When MoN₃TiZr (space group I4mm) is calculated with GGA-PBEsol, the bulk modulus K is 282 GPa.
We ran GGA-PBE on WC-type CCr and found that its bulk modulus K is 344 GPa.
We ran GGA-PBEsol on Zr3MoN4 (space group P-6m2) and found that its bulk modulus K is 282 GPa.
We ran r²SCAN on F₂Zn (space group Pa3̄) and found that its bulk modulus K is 132 GPa. When F2Zn (P42/mnm) is measured, the bulk modulus is 105.2 GPa (adiabatic).
We ran r²SCAN on CsF₅Hf (space group C2/m) and found that its bulk modulus K is 25 GPa.
When HgK₂Se₂ (space group Ibam) is calculated with r2SCAN+rVV10, the bulk modulus K is 23 GPa.
When ordered K₀.₂₅Na₀.₇₅I (space group Pm3̄m) is calculated with PET-OMAD-S (machine-learned potential), the bulk modulus K is 14 GPa.
We ran r2SCAN+rVV10 on Au₂Ba₃Bi₂Ca (space group P4₂/mcm) and found that its bulk modulus K is 36 GPa.
When Na (space group Im3̄m) (under an applied pressure of 2 GPa) is calculated with LDA, the bulk modulus K is 17 GPa. Measurements on Na (Im-3m) at ambient pressure find a bulk modulus of 6.42 GPa.
When NbW2 (space group I4/mmm) is calculated with PET-OMAD-S (machine-learned potential), the bulk modulus K is 242 GPa.
When Ag₂O₃Si (space group Cmcm) is calculated with GGA-PBEsol, the bulk modulus K is 73 GPa.
When InKO₅Zn₃ (space group R3m) is calculated with r²SCAN, the bulk modulus K is 125 GPa.
When MgMnP₂S₆ (space group C2) is calculated with r2SCAN+rVV10, the bulk modulus K is 32 GPa.
We ran r2SCAN+rVV10 on Pb2PaO4I (space group P4/mmm) and found that its bulk modulus K is 80 GPa.
When Al₂NiRu (space group P4/mmm) is calculated with LDA, the bulk modulus K is 209 GPa.
We ran GGA-PBEsol on zincblende InP (uniaxial [111] strain of -1%) and found that its bulk modulus K is 69 GPa. Measurements on unstrained InP (F-43m) find a bulk modulus of 73 GPa.
We ran GGA-PBEsol on ordered Sn₀.₅Ge₀.₅ (space group F4̄3m) (biaxially strained by +1.6% in the (001) plane) and found that its bulk modulus K is 49 GPa.
When ordered Cd₀.₅Hg₀.₅S (space group P3m1) is calculated with PET-OMAD-S (machine-learned potential), the bulk modulus K is 59 GPa.
When antiperovskite Ca3BiN (space group Pm-3m) is calculated with r²SCAN, the bulk modulus K is 59 GPa.
When RbKO (space group F-43m) is calculated with r2SCAN+rVV10, the bulk modulus K is 32 GPa.
We ran PET-OMAD-S (machine-learned potential) on FK (space group Fm3̄m) and found that its bulk modulus K is 31 GPa. Measurements on FK (Fm-3m) find a bulk modulus of 30.22 GPa (rocksalt, 298 K, isothermal, from compiled elastic constants).
We ran GGA-PBEsol on K₃Sb (space group P6₃/mmc) and found that its bulk modulus K is 13 GPa.
We ran GGA-PBE on BW (space group P2₁3) and found that its bulk modulus K is 287 GPa. In the lab, BW (I41/amd) shows a bulk modulus of 381 GPa (powder, radial X-ray diffraction in a diamond anvil cell to 36 GPa).
When Be₂LaRh₂ (space group I4/mmm) (without spin polarization) is calculated with r²SCAN, the bulk modulus K is 74 GPa.
When BaKLi₂Te₄ (space group I4mm) is calculated with r²SCAN, the bulk modulus K is 26 GPa.
We ran r2SCAN+rVV10 on ClTl (space group I4₁/amd) and found that its bulk modulus K is 23 GPa. In the lab, ClTl (CsCl type, Pm-3m) shows a bulk modulus of 24.04 GPa (single crystal, 300 K, adiabatic, ultrasonic pulse).
We ran r²SCAN on La₃Th₄Y₄ (space group I4/mmm) and found that its bulk modulus K is 38 GPa.
We ran r²SCAN on Be₃CoRu₂ (space group P6₃/mmc) and found that its bulk modulus K is 231 GPa.
We ran LDA on AlN (space group Fm-3m) and found that its bulk modulus K is 277 GPa. Measurements on it find a bulk modulus of 295 GPa (powder, diamond anvil cell equation of state).
We ran r2SCAN+rVV10 on Cs₂O₄W (space group C2) and found that its bulk modulus K is 22 GPa.
When B₂NP (space group Cm) is calculated with PET-OMat-S+D3(BJ) (machine-learned potential), the bulk modulus K is 184 GPa.
We ran r²SCAN on CeClN (space group P4/nmm) and found that its bulk modulus K is 76 GPa.